First-principles data

orthorhombic Hf2Co2Zn (Immm) | r2SCAN | E_hull 60 meV atom⁻¹ | atomisation energy per atom 5.02 eV per atom | density of states at the Fermi energy 0.49 per eV per atom | bare electronic specific heat coefficient γ 5.75 mJ/(mol K²) | calculated density 11.63 g/cc | formation energy with SOC -0.294 eV per atom
tetragonal Zr4CoRh (I422) | r2SCAN | E_hull 31 meV atom⁻¹ | atomisation energy per atom 5.86 eV per atom | density of states at the Fermi energy 0.90 per eV per atom | bare electronic specific heat coefficient γ 12.66 mJ/(mol K²) | calculated density 7.56 g/cc
tetragonal La5Cu2Au3Al15 (I4mm) | r2SCAN | E_hull 1 meV atom⁻¹ | atomisation energy per atom 4.30 eV per atom | density of states at the Fermi energy 0.25 per eV per atom | bare electronic specific heat coefficient γ 14.8 mJ/(mol K²) | calculated density 5.93 g/cc | formation energy with SOC -0.651 eV per atom
Ag3ZnAl4 (Pmn21) | r2SCAN | E_hull 56 meV atom⁻¹ | atomisation energy per atom 3.04 eV per atom | density of states at the Fermi energy 0.24 per eV per atom | bare electronic specific heat coefficient γ 4.56 mJ/(mol K²) | calculated density 6.37 g/cc
Mg3HfFe8 (R3m) | r2SCAN | E_hull 123 meV atom⁻¹ | atomisation energy per atom 4.01 eV per atom | density of states at the Fermi energy 0.75 per eV per atom | bare electronic specific heat coefficient γ 21.2 mJ/(mol K²) | calculated density 6.73 g/cc | formation energy with SOC 0.055 eV per atom
orthorhombic La2ScSn2 (Immm) | r2SCAN | E_hull 49 meV atom⁻¹ | atomisation energy per atom 4.50 eV per atom | density of states at the Fermi energy 0.47 per eV per atom | bare electronic specific heat coefficient γ 5.50 mJ/(mol K²) | calculated density 6.04 g/cc | formation energy with SOC -0.818 eV per atom
Nb5Si4 (P63/mcm) | r2SCAN | E_hull 70 meV atom⁻¹ | atomisation energy per atom 6.27 eV per atom | density of states at the Fermi energy 0.44 per eV per atom | bare electronic specific heat coefficient γ 9.45 mJ/(mol K²) | calculated density 6.79 g/cc
monoclinic YScFe2Ge2C (Cm) | r2SCAN | E_hull 16 meV atom⁻¹ | atomisation energy per atom 5.23 eV per atom | density of states at the Fermi energy 0.36 per eV per atom | bare electronic specific heat coefficient γ 5.88 mJ/(mol K²) | calculated density 6.08 g/cc
SrCo2Al9 (I41/amd) | r2SCAN | E_hull 89 meV atom⁻¹ | atomisation energy per atom 3.94 eV per atom | density of states at the Fermi energy 0.45 per eV per atom | bare electronic specific heat coefficient γ 12.6 mJ/(mol K²) | calculated density 3.86 g/cc; vs measured: SrCo2Al9 (P6/mmm): density = 3.49 g/cm³ (single crystal, measured density); SrCo2Al9 (P6/mmm): Sommerfeld coefficient = 4.99 mJ/(mol K²) (at low temperatures, from the heat capacity, on single crystals)
HfNi2Pd (P4/mmm) | r2SCAN | E_hull 65 meV atom⁻¹ | atomisation energy per atom 5.50 eV per atom | density of states at the Fermi energy 0.22 per eV per atom | bare electronic specific heat coefficient γ 2.08 mJ/(mol K²) | calculated density 12.18 g/cc | formation energy with SOC -0.567 eV per atom
tetragonal SrRuAs2 (P4/nmm) | r2SCAN | E_hull 78 meV atom⁻¹ | atomisation energy per atom 4.24 eV per atom | density of states at the Fermi energy 0.40 per eV per atom | bare electronic specific heat coefficient γ 3.76 mJ/(mol K²) | calculated density 6.29 g/cc
monoclinic Ge2AsS2 (C2/m) | r2SCAN+rVV10 | E_hull 197 meV atom⁻¹ | atomisation energy per atom 3.54 eV per atom | density of states at the Fermi energy 0.18 per eV per atom | bare electronic specific heat coefficient γ 2.15 mJ/(mol K²) | calculated density 3.99 g/cc